Computed values

[r2SCAN] Pt3ZnB (C2/m, #12): unscreened plasma energy of free electrons = 5.75 eV, least unscreened plasma energy over polarisations = 4.69 eV, lowest plasmon = 21.73 eV, plasmonic quality −ε1/ε2 at 633 nm = 0.18, sunlight absorbed by an opaque piece = 37 %, daylight through a 10 nm film = 25 %
[HSE06] actinium oxide (Ac2O3) (P-3m1, #164), -1% (0001) biaxial strain: volume = 18.0 Å³ per atom; vs measured: unstrained Ac2O3 (P-3m1): volume = 18.16 Å³/atom (diffraction)
[HSE06] ZnAl2Se2S2 (C2), (100) surface, ending in Se (out of SeS) over S (out of SeS) and ZnAl2, from the bulk band edges: surface electron affinity = 4.09 eV
[r²SCAN+rVV10] C10H6Cl2N2S2 (P-1, #2): bulk over shear modulus = 2.11, longitudinal sound speed = 3.51 km/s, transverse sound speed = 1.89 km/s, mean sound speed = 2.11 km/s, Debye temperature = 273 K, minimum lattice thermal conductivity = 0.77 W/(m K)
[r2SCAN] SrLa2Rh4Ge3 (P-4m2), (001) surface: surface energy = 0.41 J/m²
[r2SCAN] RbTlO2 (R-3m), at 300 K: lattice thermal conductivity within one 100 nm grain (a) = 3.9 W/(m K), lattice thermal conductivity within one 100 nm grain (b) = 3.9 W/(m K), lattice thermal conductivity within one 100 nm grain (c) = 2.2 W/(m K)
[r²SCAN+rVV10] C6H11N3 (C2/c): hole mass (at 5° from [101]) = 7.4 m_e, hole mass (along b) = 14 m_e, hole mass (at 23° from c) = 19 m_e
[r²SCAN+rVV10 shifted to the HSE06 gap] potassium dichloroargentate (KAgCl2) (Cmcm, #63): refractive index at 589 nm (along a) = 1.77, refractive index at 589 nm (along b) = 1.80, refractive index at 589 nm (along c) = 1.75
[r2SCAN] Sc2MgPt9 (P4/mmm): formation energy = -0.96 eV per atom
[HSE06 + SOC] strontium metaniobate (SrNb2O6) (Pbam, #55), holes in the valence band: Seebeck coefficient at 600 K (doping 1e+18 per cm³) = 766 μV/K, Seebeck coefficient at 600 K (doping 1e+19 per cm³) = 567 μV/K, Seebeck coefficient at 600 K (doping 1e+20 per cm³) = 370 μV/K, Seebeck coefficient at 600 K (doping 1e+21 per cm³) = 181 μV/K
[r²SCAN + SOC] CuPt-ordered Ga2AsP (R3m, #160), holes in the valence band: Seebeck coefficient at 600 K (doping 1e+18 per cm³) = 544 μV/K, Seebeck coefficient at 600 K (doping 1e+19 per cm³) = 352 μV/K, Seebeck coefficient at 600 K (doping 1e+20 per cm³) = 187 μV/K, Seebeck coefficient at 600 K (doping 1e+21 per cm³) = 76 μV/K
[r²SCAN+rVV10] La3Au3Bi4 (I-43d, #220) (remark: without LO-TO splitting): highest zone-center phonon = 132 cm⁻¹
[r2SCAN] MoCo3Ni3 (P4mm, #99) (remark: the magnetic order is undecided): largest atomic moment = 2.02 μB, magnetisation = 0.82 T, size of the spin polarisation at Fermi level = 24 %, lead of parallel spins over the best other order = 0.0 meV per magnetic atom
[r²SCAN+rVV10] LiB3O5(100) (Pna2_1) deposited on ZnAl2S4(110) (Fd-3m): work of separation = 0.99 J/m², shortest distance across = 1.85 Å, interface dipole = -3.60 eV
[r2SCAN] SrNi2Cu3 (Cmcm, #63): width of hyperbolic range = 0.00 eV, mean interband ε2 from 800 to 2500 nm = 35
[LDA] InAl3N2As2 (P3m1), (11-20) surface, 9.1 Å film: surface electron affinity = 4.87 eV
[r²SCAN with HSE06 band edges] Ti3GeO8 (C222, #21), N on the O site, 4g (0, 0.2, 0) (remark: further charges may be stable): zero phonon line (electron capture at charge 0) = 2.35 eV, relaxation energy (electron capture at charge 0) = 1.06 eV, mean phonon energy (electron capture at charge 0) = 67 meV, lower bound on the Huang Rhys factor (electron capture at charge 0) = 15.9, emission peak if radiative (electron capture at charge 0) = 1.29 eV
[r²SCAN+U] Ra3TiTa2O9 (P-1, #2): quadrupole coupling size (Ta) = 205 MHz, highest NQR line (Ta) = 43.1 MHz
[HSE06] Sc2SbSe (P4/mmm): volume = 22.8 Å³ per atom
[r2SCAN] Hf6Co5Ru (Immm, #71): resistivity times mean free path along worst axis = 21.3 ×10⁻¹⁶ Ω m², spin polarisation of current = 43 %
[HSEsol] GdAs (Fm-3m): volume = 24.8 Å³ per atom; vs measured: volume = 25.08 Å³/atom (diffraction)
[r2SCAN] Pr3Sb5O12 (I-43m): static dielectric constant = 19.9
[r2SCAN] Pt6In5B2 (P-62m, #189): volume = 17.3 Å³ per atom
[r²SCAN+rVV10] Fm-3m Cu(100) on Cmc21 Bi2GeO5(100): shortest distance across = 1.92 Å, interface dipole = 1.10 eV
[r²SCAN+rVV10] P6322 Ni3N(0001) on P21/m In6S7(001) (remark: this method failed a lab check: work of separation): work of separation = 1.78 J/m²
[r2SCAN] BaPdGa (P2_13, #198): redness a* less yellowness b* = -13.7
[r2SCAN] dihafnium sulfide (Hf2S) (P6_3/mmc, #194), +1.2% uniaxial strain parallel to [11-20]: lattice constant c = 11.71 Å, density = 11.05 g/cm³, mean distance to the nearest neighbour = 2.624 Å, shortest distance from Hf to its first shell of neighbours = 2.624 Å, longest distance from Hf to its first shell of neighbours = 2.632 Å, mean transverse strain = -0.328 %; vs measured: unstrained Hf2S (P63/mmc): density = 11 g/cm³ (x-ray); unstrained Hf2S (hexagonal, P63/mmc): a = 3.374, c = 11.788 Å
[LDA] Mo2SnS6 (P-3m1, #164): calculated band gap = 0.00 eV
[rVV10] Nb5In3 (Cmmm, #65): density of states within about 0.2 eV of the Fermi level = 0.633 states/eV per atom
[HSE06 + SOC] Hf2RuPdSb2 (I-42d, #122): undoped Seebeck coefficient (600 K) = 179 μV/K, undoped Seebeck coefficient (900 K) = 131 μV/K
[r2SCAN] ZrPd15Bi4 (P4/mmm, #123): mean interband ε2 from 800 to 2500 nm = 34
[r²SCAN+rVV10 shifted to the HSE06 gap] C12H14N4O6 (P-1, #2): refractive index at long wavelengths = 1.70, electronic permittivity = 2.88, refractive index at 589 nm = 1.73, birefringence at long wavelengths = 0.250, birefringence at 589 nm = 0.281, Abbe number = 25